Calculated properties

[HSE06] NaPuI4 in C2/m: calculated energy gap = 2.79 eV
[r2SCAN] HfTeO5 in P21/c: calculated energy gap = 3.03 eV
[HSE06] LaPrO2Br2 in P4mm (remark: 4f levels left out): calculated energy gap = 5.32 eV
[HSE06] C10H8CdCl2N2 in C2/c: calculated energy gap = 3.74 eV
[HSE06] C10H15NO3 in P21: calculated energy gap = 6.08 eV
[r2SCAN] Hf15SbN8 in Imm2: calculated energy gap = 0.00 eV
[rVV10] SiTe in Cmc21, nanosheet, 2 layers: calculated energy gap = 0.25 eV; vs measured: bulk SiTe (amorphous): optical gap = 1.24 eV (mobility edge to mobility edge transition, pump-probe reflectivity)
[r2SCAN] CaP2O6 in P21/c: calculated energy gap = 6.37 eV
[HSE06] Ba2Bi2Te5 in P-3m1 (remark: without spin-orbit coupling): calculated energy gap = 0.88 eV
[sX-LDA] PdSnSb in F-43m, on the lattice of NiSnSb: calculated energy gap = 0.00 eV
[r2SCAN] Rb2CaWO2(PO4)2 in C2: calculated energy gap = 3.60 eV
[r2SCAN] Ba2ZnTaO6 in Fm-3m: calculated energy gap = 0.00 eV
[HSE06] tetragonal LaOCl in P4/nmm: calculated energy gap = 5.76 eV
[M06-2X] Mg2Mn2S3Se in Cm: calculated energy gap = 5.24 eV
[r2SCAN] MnRu7Si8 in R3: calculated energy gap = 0.00 eV
[HSE06] Al2NP in Pmn21, +3% biaxial strain in the (001) plane, other dimensions held: calculated energy gap = 0.95 eV
[r2SCAN] LaAu2InGa in P4/nmm: calculated energy gap = 0.00 eV
[LDA] Cs2LiIrCl6 in P-3m1: calculated energy gap = 1.82 eV
[HSE06] TaWPd6 in Cmmm: calculated energy gap = 0.00 eV
[HSE06] Ba2SrSb2 in P-3m1: calculated energy gap = 0.73 eV
[r2SCAN+rVV10] V4SiTe4 in Pbam: calculated energy gap = 0.00 eV
[r2SCAN] Ta2RhAuCo2Cd2 in P-4m2, 1 + 1 superlattice: calculated energy gap = 0.00 eV
[GW (G0W0 from r2SCAN)] KNbO3 in Amm2: calculated energy gap = 3.70 eV
[HSE06] BaZnOSe in Cmcm: calculated energy gap = 3.00 eV
[HSE06] BaMgSe2 in P63/mmc: calculated energy gap = 2.58 eV
[HSE06] PbZnTe2 in Amm2: calculated energy gap = 0.00 eV
[r2SCAN] Ti4InSiN2 in P-6m2: calculated energy gap = 0.00 eV
[r2SCAN+rVV10] SnS2 in Fd-3m: calculated energy gap = 1.45 eV; vs measured: SnS2 (P-3m1): band gap = 2.31 eV
[r2SCAN] Zn3Al2Cr12Se24 in I-4m2: calculated energy gap = 0.76 eV
[HSE12s] V2Ru in P-3m1: calculated energy gap = 0.00 eV
[PBE0] monoclinic GdNbO4, -2% uniaxial strain along [010] (remark: doubtful: the k-points may have missed a band edge, or a crossing of bands): calculated energy gap = 5.92 eV; vs measured: unstrained GdNbO4 (monoclinic fergusonite, C2/c): band gap = 4.93 eV (powder, UV-vis diffuse reflectance)
[vdW-DF-cx] Ba4Pd2TeS in Imma: calculated energy gap = 0.57 eV